When NaBi(BO3)2 [Pa-3] is calculated with HSE06, the computed band gap Eg is 3.47 eV.

We ran HSE06 on Cs3W2Br9 (cesium tungsten bromide) [P63/mmc] and found that its computed band gap Eg is 1.81 eV.

When Ir4Pd2P3 (iridium palladium phosphide) [I4/mmm] is calculated with r2SCAN, the computed band gap Eg is 0.00 eV.

When CdPa2O6 (cadmium protactinium oxide) [Immm] is calculated with r²SCAN+U, the computed band gap Eg is 3.00 eV.

When LiYPb [F-43m] is calculated with r2SCAN, the computed band gap Eg is 0.00 eV.

We ran HSE06@PBE on barium fluoride [Fm-3m] (at the lattice parameters of PbF2) and found that its computed band gap Eg is 9.41 eV. In experiments on unstrained BaF2 (Fm-3m), the band gap is 10.5 eV.

When YGaAl2O6 (yttrium gallium aluminum oxide) [R3] is calculated with r2SCAN, the computed band gap Eg is 5.13 eV.

When ordered ZnSe0.5Te0.5 [P-4m2] (at 2 GPa) is calculated with LDA, the computed band gap Eg is 0.99 eV. When ZnSe0.5Te0.5 (alloy, F-43m) at ambient pressure is measured, the band gap is 2.12 eV.

When HfMoN2 (hafnium molybdenum nitride) [P-6m2] is calculated with WC, the computed band gap Eg is 0.00 eV.

We ran HSE06@PBE on B1 potassium fluoride and found that its computed band gap Eg is 8.45 eV. When it is measured, the band gap is 10.7 eV (rocksalt).

When Ga2AlSb3 (gallium aluminum antimonide) [I-4m2] is calculated with HSE06@PBE, the computed band gap Eg is 1.02 eV.

We ran r2SCAN on SnSiC2 [P-4m2] and found that its computed band gap Eg is 1.40 eV.

When SiO2 [P1] (+2% biaxial strain in the (001) plane, other dimensions held) is calculated with LDA, the computed band gap Eg is 6.53 eV. Experimentally, unstrained SiO2 (amorphous, fused silica) has a band gap of 9.0 eV (298 K).

When LiPd2H2 (lithium palladium hydride) [I4/mmm] is calculated with r2SCAN, the computed band gap Eg is 0.00 eV.

When gallium phosphide is calculated with GW (G₀W₀@PBEsol), the computed band gap Eg is 1.97 eV. In the lab, it shows a band gap of 2.26 eV (cubic, 300 K).

When RbTlP2Se6 [Imm2] is calculated with r²SCAN+rVV10, the computed band gap Eg is 0.99 eV.

When RbVF3 (rubidium vanadium fluoride) [P63/mmc] is calculated with HSE06, the computed band gap Eg is 3.48 eV.

We ran r2SCAN on La2Ru3Ge5 [Ibam] and found that its computed band gap Eg is 0.00 eV.

We ran AM05 on MnP-type chromium phosphide [Pnma] (-1.5% equibiaxial strain in (100)) and found that its computed band gap Eg is 0.00 eV.

We ran PBE on ordered Cs0.5Rb0.5F [P4/mmm] and found that its computed band gap Eg is 5.01 eV.

We ran HSE06 on CaAcI5 (calcium actinium iodide) [P2/m] and found that its computed band gap Eg is 3.11 eV.

We ran HSE06 on lanthanum lutetium oxide [Pnma] and found that its computed band gap Eg is 6.37 eV. Measurements on LaLuO3 (Pnma) find an optical gap of 5.6 eV (at an unstated temperature, on a single crystal).

We ran HSE06 on Ge2BiGaTe5 [P3m1] (-1.5% equibiaxial strain in (0001)) and found that its computed band gap Eg is 0.00 eV.

When chalcopyrite lithium gallium telluride is calculated with optB88-vdW, the computed band gap Eg is 1.68 eV. In the lab, it shows a band gap of 2.31 eV (chalcopyrite).